* I<sub>6</sub>KSn<sub>2</sub> (C2/m): r2SCAN+rVV10 T<sub>vis</sub> of a 10 nm film 90 %, hyperbolic bandwidth 1.37 eV, average imaginary part of the interband relative permittivity (800–2500 nm) 0.24
* YNi2B2C (I4/mmm): vdW-DF3-opt2 C<sub>33</sub> 275 GPa, C<sub>44</sub> 62.8 GPa, C<sub>66</sub> 131 GPa; vs measured: C33 256.1 GPa (77 K, ultrasonic phase method), C44 64.3 GPa (77 K, ultrasonic phase method), C66 140 GPa (77 K, ultrasonic phase method)